Calculated properties

With r²SCAN, we obtain for AuInHfO5 (P4212) a computed least direct gap of 1.13 eV.
Calculations on SiP (C2/m) with HSE06 yield a computed least direct gap of 1.70 eV and a computed band gap with spin-orbit coupling of 1.63 eV. Measurements on SiP (Cmc21) find a band gap of 1.71 eV.